Compound; Symmetry; Case; lab value; Theory; Remark; Result
ordered W₀.₇₅Mo₀.₂₅Se₀.₂₅Te₁.₇₅; #156; substitutional As impurity at the Te site (site 3 of 7), substitution level 1/21; -; HSE; -; "theoretical largest gap near E_F 0.218 eV; theoretical ε(lowest unoccupied) − ε(highest occupied) 0.000 eV"
CMgNi₂Ru; #123; -; -; r²SCAN; -; "Ni–C nearest-neighbor distance 1.90 angstrom; Ru–C nearest-neighbor distance 1.99 angstrom; Mg–Ru nearest-neighbor distance 2.69 angstrom"
Ca₆FNSi₂; #225; -; -; HSE06+SOC; -; "Seebeck coefficient at zero doping and T = 600 K 58 μV/K; Seebeck coefficient at zero doping and T = 900 K 64 μV/K"
HPSrZn; #129; -; -; r²SCAN; -; "⟨V_Bader⟩(Sr) 18.6 Å3; ⟨V_Bader⟩(Zn) 13.3 Å3; ⟨V_Bader⟩(P) 27.7 Å3; ⟨V_Bader⟩(H) 11.9 Å3"
Cu₂Ni₅Rh; #71; -; -; r²SCAN; -; "magnetic polarization J 0.51 T; P(E_F) -63 %"
O₈P₂PuRa; #15; -; -; r²SCAN; -; magnetic polarization J 0.29 T
rock-salt AgCl; Fm-3m; -; volume = 21.33 Å³/atom (diffraction); SCAN; -; volume 21.1 Å3/atom
CsLiPuS₃; #11; -; -; r²SCAN+rVV10; -; E_form -1.71 eV per atom
RuSi₆V₂; #70; -; -; r²SCAN; -; E_form -0.45 eV per atom
Zr3BBi; Cmcm; -; -; r²SCAN; -; "shear modulus 72.9 GPa; Young's modulus (Y) 181 GPa; Poisson's ratio ν 0.24; density ρ 8.08 g/cm³; bulk modulus (K) 116 GPa; universal elastic anisotropy (A_U) 0.48"
Nb2GaN; P63/mmc; -; -; r²SCAN; doubtful: it relaxed to a cell whose proportions differ from the given one's by over 8%; density of electronic states g(E) within roughly 0.4 eV on either side of the Fermi level 0.334 states/eV per atom
zinc orthostannate; #148; -; -; G₀W₀@r²SCAN; -; theoretical G₀W₀ gap 3.44 eV
ordered In₀.₅Al₀.₅N; #26; (100) slab; -; r²SCAN; -; γ_surf 1.85 J/m²
AlAuNd; #62; (100) slab, top layer Nd, then Al; -; r²SCAN; -; half the trace of the surface stress tensor (tensile positive) 0.6 N/m
KBBF; #155; -; -; r²SCAN; -; "Pugh's ductility index (B/G) 1.32; longitudinal sound velocity 6.65 km/s; transverse speed of sound 4.09 km/s; average elastic wave velocity v_m 4.51 km/s; Debye temp. 592 K; minimal lattice thermal conductivity (k_min) 1.6 W m⁻¹ K⁻¹"
In2TeSe2; C2/m; -; -; r²SCAN+rVV10; -; "shear modulus 13.7 GPa; Young's modulus (Y) 34.9 GPa; Poisson's ratio ν 0.27; density ρ 5.86 g/cm³; bulk modulus (K) 19.7 GPa; universal elastic anisotropy (A_U) 2.6"